Measured properties

- Ti3TlN (Pm-3m, 5 atoms per cell, powder): unit cell volume (experimental) 73.61 Å³, or 14.72 Å³ per atom
- SrAg2Si2 (ThCr2Si2 type, I4/mmm, Z = 2, X-ray diffraction): unit cell volume (experimental) 201.1 Å³, or 20.11 Å³ per atom
- Pr2Zn6Ge3 (P-62m, 11 atoms per cell, diffraction): unit cell volume (experimental) 207.9 Å³, or 18.90 Å³ per atom
- DyAsRuO (P4/nmm, Z = 2, 295 K, diffraction): unit cell volume (experimental) 129.6 Å³, or 16.20 Å³ per atom
- Dy(HO)3 (P63/m, 14 atoms per cell): unit cell volume (experimental) 122.4 Å³, or 8.74 Å³ per atom
- Pr4Se3O10F6 (C2/c, Z = 4, diffraction): unit cell volume (experimental) 1311 Å³, or 14.25 Å³ per atom
- SnTe (NaCl structure, Fm-3m, Z = 4): unit cell volume (experimental) 250.5 Å³, or 31.32 Å³ per atom
- BaEr2Te4 (Pnma, Z = 4, diffraction): unit cell volume (experimental) 964.2 Å³, or 34.43 Å³ per atom
- Nb3Sn (beta-W type, Pm-3n, Z = 2, 75.1 at.% Nb): unit cell volume (experimental) 148 Å³, or 18.50 Å³ per atom
- Nd2Ru2O7 (pyrochlore, Fd-3m, 88 atoms per cell): unit cell volume (experimental) 1103 Å³, or 12.53 Å³ per atom
- Ca3Fe2Si3O12 (andradite garnet, Ia-3d, Z = 8, 100 K): unit cell volume (experimental) 1750 Å³, or 10.94 Å³ per atom
- Mn3Si2Te6 (trigonal, P-31c, 22 atoms per cell, 300 K, synchrotron powder XRD): unit cell volume (experimental) 610.4 Å³, or 27.75 Å³ per atom
- Ce7O12 (Pr7O12 type, R-3, Z = 3, hexagonal axes, neutron diffraction): unit cell volume (experimental) 900.6 Å³, or 15.80 Å³ per atom
- Ba2YRuO6 (Fm-3m, Z = 4, 2.8 K, neutron powder diffraction): unit cell volume (experimental) 576.7 Å³, or 14.42 Å³ per atom
- UBi (NaCl type, Fm-3m, 8 atoms per cell): unit cell volume (experimental) 259.3 Å³, or 32.42 Å³ per atom
- MnSb4Cl2O6 (P212121, 52 atoms per cell, 293 K, diffraction): unit cell volume (experimental) 943.4 Å³, or 18.14 Å³ per atom
- Be2Cr (MgZn2 type (C14), P63/mmc, 12 atoms per cell): unit cell volume (experimental) 109.3 Å³, or 9.11 Å³ per atom
- NaTmO2 (α-NaFeO2 type, R-3m, hexagonal axes, Z = 3): unit cell volume (experimental) 162.4 Å³, or 13.53 Å³ per atom
- Mg24Er5 (αMn type, I-43m, 58 atoms per cell): unit cell volume (experimental) 1414 Å³, or 24.38 Å³ per atom
- Eu2Mo3O12 (C2/c, Z = 4, 300 K, diffraction): unit cell volume (experimental) 942.4 Å³, or 13.86 Å³ per atom
- CdSe (zincblende, F-43m, 8 atoms per cell, 300 K): unit cell volume (experimental) 224.5 Å³, or 28.07 Å³ per atom
- K2PtBr6 (J1_1 (K2PtCl6 type), Fm-3m, 36 atoms per cell): unit cell volume (experimental) 1112 Å³, or 30.89 Å³ per atom
- H10C6N8O5 (P-1, 58 atoms per cell, 150 K, diffraction): unit cell volume (experimental) 519 Å³, or 8.95 Å³ per atom
- TaGe2 (hexagonal, P6222, 9 atoms per cell): unit cell volume (experimental) 143 Å³, or 15.89 Å³ per atom
- Ti(CoO2)2 (alloy, Fd-3m, Z = 8, 1.6 K, neutron powder diffraction): unit cell volume (experimental) 601.5 Å³, or 10.74 Å³ per atom
- RbPH2O4 (P21/c, 32 atoms per cell, diffraction): unit cell volume (experimental) 438.1 Å³, or 13.69 Å³ per atom
- Fe2Hf (C15, Fd-3m, Z = 8, 298 K): unit cell volume (experimental) 347.1 Å³, or 14.46 Å³ per atom
- Co(SbO2)2 (P42/mbc, Z = 4, 300 K, neutron powder diffraction): unit cell volume (experimental) 427.3 Å³, or 15.26 Å³ per atom
- Na4NiTeO6 (P-1, Z = 2, 293 K, diffraction): unit cell volume (experimental) 276.1 Å³, or 11.50 Å³ per atom
- B5Pb2BrO9 (Pnn2, Z = 4, diffraction): unit cell volume (experimental) 861.5 Å³, or 12.67 Å³ per atom
- TiF3 (VF3 type, R-3c, hexagonal axes, 24 atoms per cell): unit cell volume (experimental) 348.8 Å³, or 14.53 Å³ per atom
- GePbO3 (R-3, hexagonal axes, Z = 18, 293 K, diffraction): unit cell volume (experimental) 1537 Å³, or 17.08 Å³ per atom